Simulation summary

formula & symmetry & case & method & remark & result \\
\hline
CsScGe$_2$Br$_8$ & P$\bar{3}$, No. 147 & - & r²SCAN+rVV10 & - & average electron effective mass 3.60 m_e \\
amorphous Si0.7Sc0.3O1.85 on GaN & - & - & dielectric-dependent PBE0 & a learned potential made the glass & computed insulator band gap 8.254 eV \\
K2NaNbO4 & I-4 & - & MACE-MPA-0 (machine-learned potential) & - & V/N 20.1 Å3/atom \\
PaI4 & C2/c & - & r²SCAN+rVV10 shifted to the HSE06 gap & - & index of refraction at 40° to the a-axis for a wavelength of 589 nm 2.04; index of refraction for b-polarized light (589 nm) 2.10; principal refractive index at 589 nm (axis inclined 41° to c) 2.11 \\
KZnAs & P63/mmc & - & r²SCAN+rVV10 & - & 1D u$_{rms}$(K) at 0 K 0.063 angstrom; 1D u$_{rms}$(Zn) at 0 K 0.047 angstrom; 1D u$_{rms}$(As) at 0 K 0.047 angstrom \\
TiSSe & Pmn2$_1$, No. 31 & - & rVV10 & - & average DOS within approximately ±0.4 eV of the Fermi level 0.340 states/eV per atom \\
RuRhInSn & Pmmm, No. 47 & - & r²SCAN & - & computed bandgap 0.00 eV \\
CrPS$_4$ & C2/m, No. 12 & at 600 kelvin & r²SCAN+rVV10 & - & lattice contribution to the thermal conductivity 4.9 W/(m·K); lattice thermal conductivity without isotope scattering 5.0 W/(m·K); lattice thermal conductivity at a grain size of 100 nm 3.4 W/(m·K); thermal diffusivity of the lattice 2.5 mm²/s; isochoric heat capacity Cv 1.95 MJ/(m³ K); anharmonic phonon linewidth as a percentage of phonon frequency (weighted by heat capacity) 1.5 \\
CsAgO$_2$ & C2/c, No. 15 & - & r²SCANh & - & computed minimum vertical band gap 2.642 eV \\
Mg$_6$AgIn$_2$ & P$\bar{6}$2m, No. 189 & - & r²SCAN & - & R(450 nm) 81 %; R(550 nm) 79 %; R(633 nm) 81 %; R(650 nm) 81 % \\
MgCdO$_2$ & R3m, No. 160 & O vacancy (V$_\text{O}$), Wyck. 3a, frac. coords. 0 0 0.89 & r²SCAN with HSE06 band edges & further charges may be stable & ZPL energy for electron capture by the +1 charge state 1.14 eV; Franck-Condon shift d$_{FC}$ for capture of an electron by a center of charge +1 0.47 eV; average vibrational quantum for electron capture by a centre of charge +1 40 meV; Huang–Rhys factor (lower bound) for electron capture in the +1 charge state 11.8; classical barrier for nonradiative electron capture in the +1 charge state 0.24 eV; PL band maximum ħω_max for radiative capture of a CBM electron in charge state +1 0.67 eV \\
Sc$_3$IrIn$_3$Si$_2$ & P$\bar{6}$2m, No. 189 & - & r²SCAN & - & mean imaginary dielectric constant ε₂ due to interband transitions at wavelengths of 800 to 2500 nm 14 \\
tetragonal USi$_2$ & - & - & revPBE & - & U spin moment 1.75 μ_B \\
Ca$_2$ScNi$_3$As$_4$ & P$\bar{4}$m2, No. 115 & - & r²SCAN & - & mean Bader effective charge Q$_B$ of Ca 1.42 e; mean Bader effective charge Q$_B$ of Sc 1.53 e; mean Bader effective charge Q$_B$ of Ni -0.22 e; mean Bader effective charge Q$_B$ of As -0.93 e \\
Sr$_3$TiRuO$_7$ & I4mm, No. 107 & - & r²SCAN & - & principal component of the electric field gradient at the titanium site -0.20 ×10²¹ V/m²; quadrupole asymmetry parameter for titanium 0.00; size of the Ti NMR quadrupolar coupling C$_Q$ 1.18 MHz; frequency of the uppermost Ti NQR line 0.253 MHz; principal component of the electric field gradient at the ruthenium site -3.77 ×10²¹ V/m²; quadrupole asymmetry parameter for ruthenium 0.00 \\
CdSbP & R3m, No. 160 & - & r²SCAN & - & ΔH$_f$ 0.17 eV/atom \\
VO$_2$F & C2/c, No. 15 & (10$\bar{1}$)-oriented surface & r²SCAN+U+rVV10 & - & surface IP 8.84 eV \\
Sr2CaF6 & Immm & - & a hybrid's calculation of manganese's light (HSE06 ΔSCF on r²SCAN+U's structure, scaled to measurement) & - & Mn²⁺ photoluminescence (PL) energy 2.42 eV \\
Pd$_3$Ge$_2$ & Cmcm, No. 63 & - & r²SCAN & - & Re ε$_r$ at 633 nm wavelength -4.2; imaginary relative permittivity (2nk) at 633 nm 19 \\
C$_{30}$H$_{24}$N$_4$ & P$\bar{1}$, No. 2 & - & r²SCAN+rVV10 & - & electron effective mass for density of states calculations 7.0 m_e; effective DOS N$_c$ (T = 300 K) 4.7e+20 cm^-3; ΔE to next CB 1.92 eV; effective mass of a hole (m*$_h$) 29 m_e; valence band DOS mass 12 m_e; effective density of states in the valence band at 300 K 9.9e+20 cm^-3 \\
Sr$_3$Fe$_2$O$_4$I$_2$ & I4/mmm, No. 139 & - & SCAN+rVV10 & doubtful: it includes the strain energy of another functional's geometry & ΔH$_f$ -2.25 eV/atom \\
Li$_2$ZrP$_2$ & P$\bar{3}$m1, No. 164 & - & PET-OMat-S (machine-learned potential) & - & Voigt–Reuss–Hill shear modulus 45.89 GPa; Young's modulus (Voigt–Reuss–Hill average) 111.9 GPa; single-crystal elastic constant C11 139.2 GPa; single-crystal elastic constant C12 36.86 GPa; single-crystal elastic constant C13 38.37 GPa; single-crystal elastic constant C33 98.78 GPa \\
CoPtSe$_4$ & C2/m, No. 12 & - & PBEsol+DMFT & - & largest persistent d-electron local moment in the paramagnet 0.080 μ_B; largest instantaneous d-shell moment m$_{inst}$ 1.343 μ_B; m*/m$_{band}$ 1.117 \\
SrYIn$_4$O$_8$ & R3m, No. 160 & - & r²SCAN & - & stiffness coefficient c$_{11}$ 179 GPa; stiffness coefficient c$_{12}$ 105 GPa; stiffness coefficient c$_{13}$ 97.3 GPa; stiffness coefficient c$_{33}$ 187 GPa; stiffness coefficient c$_{44}$ 30.1 GPa; stiffness coefficient c$_{14}$ 7.7 GPa \\
Hf$_4$RuRh & P4/mmm, No. 123 & - & PET-OMat-S (machine-learned potential) & - & lowest ω$_{opt}$(Γ) (< 0 if imaginary) 52.42 cm^-1 \\
Ca2FeMoO6 & C2/m & - & r²SCAN+U & - & principal component of the electric field gradient at the molybdenum site 3.04 ×10²¹ V/m²; quadrupole asymmetry parameter for molybdenum 0.85; size of the Mo NMR quadrupolar coupling C$_Q$ 1.62 MHz; frequency of the uppermost Mo NQR line 0.438 MHz \\
CoSnO3 & R3c & - & r²SCAN+U & - & maximum on-site magnetic moment 2.57 μ_B; saturation magnetization 0.00 T; energy of the lowest non-ferromagnetic order relative to the ferromagnetic state -17 meV per magnetic atom \\
YTiB4 & Pmmm & 1 + 1 superlattice & PBEsol+DMFT & - & largest persistent d-electron local moment in the paramagnet 0.084 μ_B; largest instantaneous d-shell moment m$_{inst}$ 1.532 μ_B; m*/m$_{band}$ 1.065 \\
Hf$_3$TiP$_4$ & P3m1, No. 156 & - & GGA-PBEsol & - & ΔH$_f$ -1.35 eV/atom \\
HgCd$_4$Se$_5$ & R3m, No. 160 & - & r²SCAN+SOC & The undoped crystal's own electrons and holes change the coefficient by 10 μV/K or more up to 10¹⁸ per cm³ at 600 K and up to 10¹⁹ at 900 K, and the second set's often at heavier doping and lower temperature too. Those values, of which some even have their sign reversed, hang on the gap, and on giving electrons and holes the same relaxation time. r2SCAN usually makes a gap too narrow. HSE06 gives these bands a gap of 0.86 eV & σ/τ at zero doping and T = 300 K 0.00033 ×10¹⁸ per Ω m s; σ/τ at zero doping and T = 600 K 0.053 ×10¹⁸ per Ω m s; σ/τ at zero doping and T = 900 K 0.35 ×10¹⁸ per Ω m s \\
NaTiBr$_4$ & P2/m, No. 10 & - & r²SCAN+U+rVV10 & - & energy above the ground-state hull 15 meV per atom; ρ 3.82 g cm⁻³ \\
Na$_2$CdSiO$_4$ & Pc, No. 7 & - & r²SCAN & - & ΔH$_f$ -2.23 eV/atom \\